DFT-PBEsol gives Na3Hg2In3Te8 (space group P-4) (remark: without LO-TO splitting) a highest phonon wavenumber at q = 0 (without LO–TO splitting) of 180 1/cm.

vdW-DF3-opt2 gives RhCuAl2 (space group Fm-3m) (remark: without LO-TO splitting) a highest phonon wavenumber at q = 0 (without LO–TO splitting) of 305 1/cm.

DFT-r2SCAN gives Mn2CoGe (space group F-43m) (under biaxial strain of -1% in the (001) plane) (remark: doubtful: the run may have ended in a false, metastable or unconverged electronic or spin state; without LO-TO splitting) a highest phonon wavenumber at q = 0 (without LO–TO splitting) of 276 1/cm.

DFT-PBEsol gives CoNi3Cu2 (space group P-3m1) (remark: without LO-TO splitting) a highest phonon wavenumber at q = 0 (without LO–TO splitting) of 292 1/cm.

DFT (LDA) predicts that CsCuF4 (space group P4/mmm) (remark: without LO-TO splitting) has a highest phonon wavenumber at q = 0 (without LO–TO splitting) of 607 1/cm.

HSE12s gives MgCo2B2 (space group I4/mmm) (remark: without LO-TO splitting) a highest phonon wavenumber at q = 0 (without LO–TO splitting) of 590 1/cm.

DFT-PBEsol gives CsLiInBi (space group R3m) (remark: without LO-TO splitting) a highest phonon wavenumber at q = 0 (without LO–TO splitting) of 331 1/cm.

SG4 gives Hg2PbSiP4 (space group I-4) (remark: without LO-TO splitting) a highest phonon wavenumber at q = 0 (without LO–TO splitting) of 446 1/cm.

vdW-DF3-opt1 predicts that NiAs-type TiSe (space group P63/mmc) (remark: without LO-TO splitting) has a highest phonon wavenumber at q = 0 (without LO–TO splitting) of 269 1/cm.

DFT-r2SCAN gives SrNiPtZn2 (space group Cmcm) (remark: without LO-TO splitting) a highest phonon wavenumber at q = 0 (without LO–TO splitting) of 223 1/cm.

DFT-r2SCAN gives BaZrGe2O7 (space group C2) (remark: without LO-TO splitting) a highest phonon wavenumber at q = 0 (without LO–TO splitting) of 864 1/cm.

DFT-r2SCAN gives MgBe2SeS2 (space group Cc) (+2.4% [001] uniaxial strain, lateral dimensions fixed) (remark: without LO-TO splitting) a highest phonon wavenumber at q = 0 (without LO–TO splitting) of 542 1/cm.

r2SCAN+rVV10 predicts that ZnTe (space group P42/mnm) (remark: has imaginary modes; without LO-TO splitting) has a highest phonon wavenumber at q = 0 (without LO–TO splitting) of 198 1/cm. In experiments on ZnTe (zinc blende, F-43m), the highest zone-centre phonon is 177 cm⁻¹ (single crystal, 300 K, off-resonance Raman).

r2SCAN+U predicts that Sr4MnPdO8 (space group Cmmm) (remark: has imaginary modes; without LO-TO splitting) has a highest phonon wavenumber at q = 0 (without LO–TO splitting) of 769 1/cm.

DFT-PBEsol gives Ta4AlGa (space group I422) (remark: without LO-TO splitting) a highest phonon wavenumber at q = 0 (without LO–TO splitting) of 419 1/cm.

DFT-r2SCAN predicts that ScNbO4 (space group C2/m) (remark: without LO-TO splitting) has a highest phonon wavenumber at q = 0 (without LO–TO splitting) of 864 1/cm.

PET-OMAD-S (machine-learned potential) predicts that ScSn2NbO6 (space group Amm2) (remark: without LO-TO splitting) has a highest phonon wavenumber at q = 0 (without LO–TO splitting) of 718 1/cm.

DFT (LDA) predicts that CoBiS3 (space group C2/m) (remark: without LO-TO splitting) has a highest phonon wavenumber at q = 0 (without LO–TO splitting) of 387 1/cm.

DFT-r2SCAN gives Ca6CoN5 (space group P63/mcm) (remark: without LO-TO splitting) a highest phonon wavenumber at q = 0 (without LO–TO splitting) of 701 1/cm.

PET-OMat-S (machine-learned potential) predicts that HfSiC2 (space group Pmc21) (remark: without LO-TO splitting) has a highest phonon wavenumber at q = 0 (without LO–TO splitting) of 833 1/cm.

DFT-r2SCAN gives Ba2Mg3Si4 (space group C2/m) (remark: without LO-TO splitting) a highest phonon wavenumber at q = 0 (without LO–TO splitting) of 396 1/cm.

DFT-HSE06 gives ZnInGaS4 (space group I-4) (remark: without LO-TO splitting) a highest phonon wavenumber at q = 0 (without LO–TO splitting) of 361 1/cm.

DFT-r2SCAN gives CrNi2Ag (space group P4/mmm) (external pressure of 5 GPa) (remark: without LO-TO splitting) a highest phonon wavenumber at q = 0 (without LO–TO splitting) of 317 1/cm.

DFT-HSE06 gives MoIr3 (space group P63/mmc) (remark: without LO-TO splitting) a highest phonon wavenumber at q = 0 (without LO–TO splitting) of 216 1/cm.